Formula & Symmetry & Case & Theory & Remark & Result \\
\hline
KMgSb (potassium magnesium antimonide) & No. 129 & at 300 K & r²SCAN+rVV10 & - & 3rd-order/2nd-order force ratio in percent for thermal displacements with classical statistics 20; % of heat-carrying phonon scattering from 4ph processes 10; percentage contribution of tunneling to thermal conductivity 2 \\
PdPt₃Se₈ (palladium platinum selenide) & No. 166 & - & r²SCAN+rVV10 & - & single-layer ionization energy (IE) 5.90 eV; electron affinity of the monolayer 4.87 eV; layer thickness d (between outermost atomic centres) 2.66 angstrom; relaxation strain of the exfoliated layer -0.2 %; interlayer d-spacing of the bulk 5.74 angstrom; shortest interlayer contact 3.75 angstrom \\
KIrF₆ (potassium iridium fluoride) & No. 166 & - & r2SCAN & - & volume 15 Å^3/atom \\
CdZr2N & R-3m & - & r2SCAN & - & e-ph resistivity at room temperature (I ∥ ab) 25.36 μΩ cm; phonon resistivity ρ_ph parallel to c at room temperature 36.75 μΩ cm; λ_e-ph 0.413; conduction-electron mean free path at room temperature 6.309 nm \\
T2-MgAl₂C₂ & No. 164 & - & r2SCAN & - & energy above hull (E_hull) 0.0 meV atom⁻¹; cohesive energy per atom 5.01 eV/atom; calculated density 2.98 g/cm^3 \\
Ba₂BiInO₆ (barium bismuth indium oxide) & No. 201 & - & r²SCAN + SOC & - & SOC-induced valence-band spin splitting 0.00 meV; valence-band spin-splitting coefficient α 0.00 eV Å; spin splitting Δ_CB 0.00 meV; CB spin-splitting coefficient α 0.00 eV Å \\
Ag₂HgSiTeSe₃ & No. 8 & - & r²SCAN+rVV10 & - & energy above hull (E_hull) 51 meV atom⁻¹; cohesive energy per atom 3.05 eV/atom; calculated density 6.36 g/cm^3; DFT+SOC formation energy -0.237 eV/atom \\
Ca6YTe8 & Fm-3m & - & r²SCAN+rVV10 & - & Y–Te nearest-neighbor distance 3.10 angstrom; Ca–Te nearest-neighbor distance 3.15 angstrom \\
La-In compound LaIn₅ & No. 71 & - & r2SCAN & - & computed electronic band gap 0.0 eV \\
platinum disulfide (0001) grown on CaAgP (0001) & - & - & r²SCAN+rVV10 with HSE06 band edges & - & valence band offset (film relative to the substrate) -1.11 eV; conduction band offset (film relative to the substrate) -0.05 eV \\
Ni2NbBO6 & Pnma & at 300 K & r²SCAN+U & - & 3rd-order/2nd-order force ratio in percent for thermal displacements with classical statistics 13; % of heat-carrying phonon scattering from 4ph processes 3; percentage contribution of tunneling to thermal conductivity 5 \\
MgSn₄Te₅ (magnesium tin telluride) & No. 166 & Te 3d photoelectron line, reference: NiTe2, in space group 164 & r2SCAN & - & core-electron binding energy (CEBE) measured from the Fermi level 573.01 eV; ΔBE 0.39 eV; initial-state component of the XPS chemical shift -0.13 eV; final-state relaxation component of ΔBE 0.52 eV \\
LaZnSbO(102) surface & No. 129 & outermost layer ZnO, subsurface Sb, from the bulk band edges & HSE06 & - & surface ionization energy 3.8 eV \\
Sr₂MgTeO₆ & No. 12 & - & a hybrid's calculation of manganese's light (HSE06 ΔSCF on r²SCAN+U's structure, scaled to measurement) & - & photon energy of Mn(II) emission 2.06 eV \\
Sc-Rh-Cu-In compound Sc₂RhCuIn₄ & No. 38 & - & r2SCAN & - & electron occupation of the 5s subshell per indium atom 1.1; In 5s-band center vs. E_F (occupied states) -6.16 eV; electron occupation of the 5p subshell per indium atom 2.4; In 5p-band center vs. E_F (occupied states) -3.08 eV \\
Ti₅C₄O & No. 166 & - & r2SCAN & - & phonon cutoff energy 90 meV \\
Na₂Mn₂CrO₆ (sodium manganese chromium oxide) & No. 5 & - & r²SCAN+U shifted to the HSE06 gap & - & static index of refraction (electronic only) 2.06; ε_∞ 4.25; index of refraction at 589 nm 2.15; double refraction at long wavelengths 0.327; optical birefringence at 589 nm 0.389; V_d 15 \\
Ti-Nb-Ga-Al compound TiNbGaAl & No. 47 & - & r2SCAN & - & DOS at the Fermi level 0.53 per eV per atom \\
Al2(HPO3)3 & P63/m & (10-10) surface, ending in H over P & r2SCAN & - & change in distance of the outermost H atoms from the slab midplane on relaxation -0.56 angstrom \\
Hf₂InN (hafnium indium nitride) & No. 160 & - & r2SCAN & - & lightness (L*) 76; CIELAB red-green coordinate a* 0.00; b* (CIELAB color) 0.00; chroma C* 1 \\
Zr₅Ti₇O₂₄ (zirconium titanium oxide) & No. 7 & Oᵢ, in the growth that favours it most & r²SCAN with HSE06 band edges & - & formation energy at the VBM for charge state +1 1.50 eV; formation energy at the VBM for charge state 0 2.64 eV; formation energy at the VBM for charge state -1 5.22 eV \\
Sr2V2O7 & P-1 & - & HSE06 & - & ε_∞ 3.49; refraction index 1.87; n_max − n_min 0.138; normal-incidence reflectance below the band gap 0.092; electronic polarizability volume 17.1 Å³ per formula unit \\
Nb₂Ru₂CN & No. 6 & - & PET-OMat-S (machine-learned potential) & without LO-TO splitting & highest phonon wavenumber at q = 0 (without LO–TO splitting) 589 cm-1 \\
film of lead (111) on lanthanum aluminate (112̄0) & - & - & r²SCAN+rVV10 & this method failed a lab check: a work of adhesion's change between two substrates & work of interfacial separation per unit area 0.49 J/m²; work of adhesion (limited to the metal's work of cohesion) 0.49 J/m²; contact angle θ 86 degrees \\
Ta-Re-Au compound Ta₂ReAu₂ & No. 139 & (001) slab, slab: large & RPBE & - & hydrogen adsorption energy calculated with the RPBE functional -0.08 eV; chlorine adsorption energy calculated with the RPBE functional -0.53 eV; hydrogen adsorption energy minus chlorine adsorption energy calculated with the RPBE functional 0.46 eV \\
CaMg₅Se₆ (calcium magnesium selenide) & No. 12 & (111̄) slab, outermost layer Se, subsurface 2 Mg, from the bulk band edges & HSE06 & - & surface electron affinity χ 3.6 eV \\
Cs2NaBi & P63/mmc & - & r²SCAN+rVV10 & - & DOS effective mass m_d* of the conduction band 0.15 mₑ; 300 K effective density of conduction-band states N_C 1.5e+18 cm^-3; energy difference between the first and second conduction bands 1.41 eV; hole effective mass 2.8 mₑ; density-of-states mass m_d* for holes 7.7 mₑ; effective density of states in the valence band at room temperature 5.4e+20 cm^-3 \\
sinoite (Si₂ON₂) & - & Nb_Si & HSE06 & - & ε(2-/3-) − E_v 6.34 eV; E_c − ε(2-/3-) 0.25 eV \\
P63mc CdS(10-10) on R-3 CrGeTe3(0001) & - & - & r²SCAN+rVV10 & - & interface separation energy 0.35 J/m²; minimum distance across the interface d_min 3.23 angstrom; interfacial dipole 0.78 eV \\
Ba₂ScRuO₆ (barium scandium ruthenium oxide) & No. 225 & at 600 K & r2SCAN & - & frequency below which phonons contribute 50% of κ_L in 100 nm grains 91 cm-1; frequency below which phonons contribute 90% of κ_L in 100 nm grains 304 cm-1 \\
BaPtAu11 & C2/m & - & r2SCAN & - & ΔH_f -0.2 eV/atom \\
Sr-Ag compound Sr₂Ag & No. 58 & - & AM05 & - & min. optical phonon freq. at Γ (imag. as negative) 33.80 cm-1 \\